Simulation summary

Au10Zn2Bi (Fmmm, no. 69) by DFT-r2SCAN → average volume per atom 18.5 Å³ per atom
Li2ZnBr4 (I-4, no. 82) by DFT-r2SCAN → average volume per atom 27.2 Å³ per atom [lab value: Li2ZnBr4 (Pnma): volume = 24.79 Å³/atom (diffraction)]
CaTi2O5 (Pmmn) by r²SCANh → average volume per atom 12.8 Å³ per atom
NbSnS3Se (Pm, no. 6) by rev-vdW-DF2 → average volume per atom 22.9 Å³ per atom
C8H24Br2N4 (P21/c, no. 14) by r²SCAN+rVV10 → average volume per atom 8.7 Å³ per atom [lab value: volume = 9.16 Å³/atom (100 K, diffraction)]
Y6MnSn2 (P-62m, no. 189) by DFT-r2SCAN → average volume per atom 28.7 Å³ per atom
Zn4In2O7 (P63/mmc, no. 194) by DFT-r2SCAN → average volume per atom 12.6 Å³ per atom
AgNbO3 (C2/m, no. 12) by DFT-r2SCAN → average volume per atom 14.2 Å³ per atom [lab value: AgNbO3 (Pbcm): volume = 12.15 Å³/atom (292 K, diffraction)]
Ba4SiP4 (P42/nmc, no. 137) by r²SCAN+rVV10 → average volume per atom 30.7 Å³ per atom
Tl2CuCl2Br2 (I4/mmm, no. 139), (110) plane strained biaxially by -1% by DFT-PBEsol → average volume per atom 25.7 Å³ per atom
MnRhIr2 (I4/mmm, no. 139) by DFT-r2SCAN → average volume per atom 13.9 Å³ per atom
scheelite-type BaWO4 (I41/a) by r²SCAN+U → average volume per atom 16.8 Å³ per atom
Y2InGa9 (P4/mmm, no. 123) by DFT-r2SCAN → average volume per atom 19.6 Å³ per atom
FePtSe4 (C2/m, no. 12) by r²SCAN+rVV10 → average volume per atom 20.2 Å³ per atom
Cd2ZnS3 (Cc, no. 9) by Stillinger-Weber (force field) → average volume per atom 23.1 Å³ per atom
Ge0.5Pt0.5O2 (P42/mnm, no. 136), disordered solid solution by DFT-r2SCAN (remark: The cell didn't keep the structure that is given, since the atoms of one kind of site moved 0.14 Å together, so its values are those of a distorted form) → average volume per atom 10.1 Å³ per atom
Ti3Pd5 (P4/mmm, no. 123), (001) plane strained biaxially by -1.5% by MEAM (force field) → average volume per atom 15.1 Å³ per atom
double perovskite Tb2NiMnO6 by r²SCAN+U → average volume per atom 10.9 Å³ per atom
Sr11Re4O24 (I41/a) by DFT-r2SCAN → average volume per atom 14.1 Å³ per atom
TaNbMoRh (P4mm, no. 99) by DFT-r2SCAN → average volume per atom 16.3 Å³ per atom
LaScHfPt2 (F222, no. 22) by PET-OMat-S (machine-learned potential) → average volume per atom 23.2 Å³ per atom
CaB2O4 (P-3c1, no. 165) by DFT-r2SCAN → average volume per atom 20.1 Å³ per atom [lab value: CaB2O4 (Pccn): volume = 10.35 Å³/atom (diffraction)]
Mg3MoN4 (Pmn21) by PET-OMAD-S (machine-learned potential) → average volume per atom 12.8 Å³ per atom
Dy2Co3Si5 (Ibam) by DFT-r2SCAN → average volume per atom 14.6 Å³ per atom [lab value: Dy2Co3Si5 (C2/c): volume = 14.69 Å³/atom (diffraction)]